DFT results

| Compound | Symmetry | Case | expt. | Functional | Remark | Result |
|---|---|---|---|---|---|---|
| Zr6MoIr5 | Cmmm | - | - | DFT-r2SCAN | - | states at Fermi level with spin-orbit coupling 0.56 per eV per atom |
| ordered Sn₀.₂₅Ge₀.₇₅Te | No. 31 | Ge vacancy, 4b site (0.25, 0.28, 0.48) | - | DFT-HSE06 | By its imaginary polar vibration the perfect crystal would distort at 0 K, and these numbers are for the undistorted form | transition level above valence band (0/-1) 0.00 eV; transition level below conduction band (0/-1) 0.74 eV; transition level above valence band (-1/-2) 0.00 eV; transition level below conduction band (-1/-2) 0.74 eV |
| trigonal Se(10-10) with a cubic ZrRu(110) overlayer | - | - | - | r2SCAN+rVV10 | - | shortest distance across 2.36 Å; interface dipole -0.491 eV |
| ordered Hg₀.₅Cd₀.₅S | No. 31 | - | - | HSE06 + spin-orbit coupling | - | undoped conductivity over relaxation time (900 K) 0.0026 ×10¹⁸ per Ω m s |
| Na₂PaNpTe₄ | No. 10 | - | - | r2SCAN+rVV10 | - | states at the Fermi level per eV per atom of its element (Pa 6d) 0.39; states at the Fermi level per eV per atom of its element (Pa 5f) 1.09; states at the Fermi level per eV per atom of its element (Np 6d) 0.39; states at the Fermi level per eV per atom of its element (Np 5f) 0.16; states at the Fermi level per eV per atom of its element (Te 5s) 0.003; states at the Fermi level per eV per atom of its element (Te 5p) 0.040 |
| Ca3NbFe2S9 | P-3m1 | on the lattice of Sr3NbFe2S9 | - | DFT-PBEsol | - | calculated band gap 0.0 eV |
| Ca₆N₃IF₂ | No. 164 | - | - | DFT-r2SCAN | - | field gradient Vzz (I) 31.3 ×10²¹ V/m²; field gradient's asymmetry (I) 0.00; quadrupole coupling size (I) 521 MHz; highest NQR line (I) 156 MHz; field gradient Vzz (F) -1.73 ×10²¹ V/m²; field gradient's asymmetry (F) 0.00 |
| TiCoPtCu | No. 47 | - | - | DFT-r2SCAN | - | absorption of a small sphere in water (400 to 700 nm) 8.6 μm²/μm³; absorption of a small sphere in water (700 to 1350 nm) 2.2 μm²/μm³ |
| Ba₅V₃O₁₂F apatite | - | - | - | r2SCAN+rVV10 | - | bulk modulus 70 GPa |
| ordered In₀.₅Ga₀.₅P₀.₅As₀.₅ | No. 25 | - | - | DFT (LDA) | doubtful: the gap is so narrow that the bands may be inverted | mean electron effective mass 0.02 m_e |
| Sc₃NiGa₃Si₂ | No. 157 | - | - | DFT (LDA) | - | density of states within about 0.4 eV of the Fermi level 0.452 states/eV per atom |
| wurtzite BAs | P63mc | - | BAs (F-43m): volume 13.63 Å³/atom (diffraction) | DFT-HSE06 | - | volume 14 Å³/atom |
| Ag₂P₂O₇ | No. 12 | - | - | HISS | - | lowest optical phonon at the zone centre (negative if imaginary) -48.87 cm⁻¹ |
| Ag₂AuAlF₆ | No. 12 | - | - | DFT-r2SCAN | - | gap slope with pressure -40.3 meV/GPa; calculated gap slope with log volume 2.15 eV; calculated least direct gap slope with log volume 1.47 eV; hydrostatic bulk modulus 53.4 GPa |
| AlN | - | Si at the Al position paired with Zn at the Al position | - | DFT-HSE06 | shallow levels aren't counted | highest stable charge 1 e; lowest stable charge 0 e |
| Y₂PdMn₃In₄ | No. 115 | - | - | AM05 | - | calculated band gap 0.0 eV |